Simulation summary

trigonal lanthanum oxide (01$\bar{1}$1)/BaCu$_{2}$S$_{2}$ (101); r²SCAN+rVV10 with HSE06 band edges; valence band discontinuity ΔE$_{v}$ (positive if higher in the film) -2.33 eV; conduction band discontinuity ΔE$_{c}$ (positive if higher in the film) 0.91 eV
P63/mmc Al5C3N(0001) on Fm-3m CaS(100); r²SCAN+rVV10 with HSE06 band edges; valence band discontinuity ΔE$_{v}$ (positive if higher in the film) 1.04 eV; conduction band discontinuity ΔE$_{c}$ (positive if higher in the film) -0.0524 eV
AgCrSe$_{2}$ (space group No. 160); r²SCAN with spin–orbit coupling; MAE per unit volume -0.092 MJ/m³; E$_{MAE}$ -0.046 meV per magnetic atom; total spin magnetisation (μ₀M_spin) 0.44 T [lab value: saturation moment per atom = 0.7 μB (hexagonal delafossite-type, polar R3m, single crystal, in a saturating field, pulsed-field magnetization)]
ordered Cs$_{0.5}$K$_{0.5}$Br (space group No. 166); LDA; wavenumber of the lowest-lying optical phonon at the Brillouin zone centre (negative if imaginary) 68.66 1/cm
RuN$_{3}$O$_{3}$Br (space group No. 186); rVV10; volume 18.4 A^3/atom
ErFeO$_{3}$ orthoferrite; revPBE; volume 11.5 A^3/atom [lab value: volume = 11.15 Å³/atom (diffraction)]
C$_{18}$H$_{13}$BrN$_{2}$O (space group No. 2); r²SCAN+rVV10; main component V$_{zz}$ of the EFG tensor at O 14.5 ×10²¹ V/m²; electric field gradient asymmetry η at the oxygen nucleus 0.35; size of the O NMR quadrupolar coupling C$_{Q}$ 8.95 MHz; highest-frequency O NQR line 2.63 MHz; main component V$_{zz}$ of the EFG tensor at Br 73.1 ×10²¹ V/m²; electric field gradient asymmetry η at the bromine nucleus 0.06
C$_{7}$H$_{9}$NO$_{2}$S (space group No. 1); SevenNet-0+D3(BJ) (machine-learned potential); volume 9.2 A^3/atom [lab value: volume = 10.14 Å³/atom (295 K, diffraction)]
Sr$_{3}$Pd$_{2}$Au$_{2}$Sn$_{4}$ (space group No. 71); r²SCAN; plasma energy 3.69 eV; square root of the mean-square Fermi velocity 5.19 ×10⁵ m/s; ρλ 20.1 ×10⁻¹⁶ Ω m²; ω$_{p}$,min 2.34 eV; maximum Drude plasma frequency 4.26 eV; electrical resistivity times electron mean free path (ρ·λ) for transport along the best axis 15.9 ×10⁻¹⁶ Ω m²
distorted inverse spinel LiCuVO$_{4}$; r²SCAN+U (remark: in its own antiferromagnetic order); net magnetic moment μ 0.00 Bohr magnetons per atom [lab value: saturation moment per atom = 0.1643 μB (single crystal, in a saturating field, along c, 1.3 K, pulsed-field magnetisation)]
SrCa2Te3 (space group Immm); r²SCAN+rVV10; average Sr vibrational frequency ω$_{av}$ 114 1/cm; average Ca vibrational frequency ω$_{av}$ 153 1/cm; average Te vibrational frequency ω$_{av}$ 92 1/cm
CsK2InBr6 (space group R3); r²SCAN+rVV10; formation enthalpy -1.58 eV atom⁻¹